Task: estimate the r2SCAN, harmonic, at constant volume result for Ni2BeSi (space group P21).
Answer: constant-volume heat capacity at 298 K (r2SCAN, harmonic approximation) 82.4 J/(mol K)

Q: What does r2SCAN, harmonic, at constant volume give for Fe4CoAl2 (space group R-3m)?
A: The constant-volume heat capacity at 298 K (r2SCAN, harmonic approximation) is 155.4 J/(mol K).

Task: estimate the r2SCAN, harmonic, at constant volume result for PdSO4 (palladium sulfate) (space group C2/c, No. 15).
Answer: constant-volume heat capacity at 298 K (r2SCAN, harmonic approximation) 96.6 J/(mol K)

Task: estimate the r2SCAN, harmonic, at constant volume result for WO2 (tungsten dioxide) (space group P21, No. 4).
Answer: constant-volume heat capacity at 298 K (r2SCAN, harmonic approximation) 53.7 J/(mol K)
In experiments on WO2 (P21/c), the heat capacity is 56.1 J/(mol K) (298.15 K, evaluated compilation).

Task: estimate the r2SCAN, harmonic, at constant volume result for Be4PtPd (space group Pmn21, No. 31) (element: Be).
Answer: constant-volume heat capacity at 298 K (r2SCAN, harmonic approximation) 117.6 J/(mol K)

Q: What does r2SCAN, harmonic, at constant volume give for Ga2Sc5O2 (space group Imma, No. 74)?
A: The constant-volume heat capacity at 298 K (r2SCAN, harmonic approximation) is 197.1 J/(mol K).

Q: What does r2SCAN, harmonic, at constant volume give for LiNbO3-type magnesium metastannate (MgSnO3)?
A: The constant-volume heat capacity at 298 K (r2SCAN, harmonic approximation) is 92.5 J/(mol K).

Task: estimate the r2SCAN, harmonic, at constant volume result for AuPd2Ra2 (space group Cmce, No. 64).
Answer: constant-volume heat capacity at 298 K (r2SCAN, harmonic approximation) 123.0 J/(mol K)

Q: What does r2SCAN, harmonic, at constant volume give for chalcopyrite-type CuPN2 (element: Cu)?
A: The constant-volume heat capacity at 298 K (r2SCAN, harmonic approximation) is 63.6 J/(mol K).

Task: estimate the r2SCAN, harmonic, at constant volume result for PdLi2Si (space group F-43m, No. 216).
Answer: constant-volume heat capacity at 298 K (r2SCAN, harmonic approximation) 84.4 J/(mol K)

Task: estimate the r2SCAN+rVV10, harmonic, at constant volume result for GaHg2AgTe4 (space group I-42m, No. 121).
Answer: constant-volume heat capacity at 298 K (r2SCAN, harmonic approximation) 194.4 J/(mol K)

Task: estimate the r2SCAN, harmonic, at constant volume result for ordered Mg0.5Zn0.5S (space group P-4m2, No. 115).
Answer: constant-volume heat capacity at 298 K (r2SCAN, harmonic approximation) 44.2 J/(mol K)

Task: estimate the r2SCAN, harmonic, at constant volume result for AgAcOS (space group P4/nmm, No. 129) (element: Ag).
Answer: constant-volume heat capacity at 298 K (r2SCAN, harmonic approximation) 91.2 J/(mol K)

Q: What does r2SCAN, harmonic, at constant volume give for Ni2Mg (space group Fd-3m, No. 227)?
A: The constant-volume heat capacity at 298 K (r2SCAN, harmonic approximation) is 68.4 J/(mol K).
In the lab, Ni2Mg (P63/mmc) shows a heat capacity of 73.34 J/(mol K).

Q: What does r2SCAN, harmonic, at constant volume give for RuSc2Si2 (space group C2/m, No. 12)?
A: The constant-volume heat capacity at 298 K (r2SCAN, harmonic approximation) is 110.5 J/(mol K).

Q: What does r2SCAN, harmonic, at constant volume give for AlB2-type tantalum diboride (TaB2)?
A: The constant-volume heat capacity at 298 K (r2SCAN, harmonic approximation) is 49.2 J/(mol K).
Experimentally, it has a heat capacity of 48.12 J/(mol K) (298.15 K).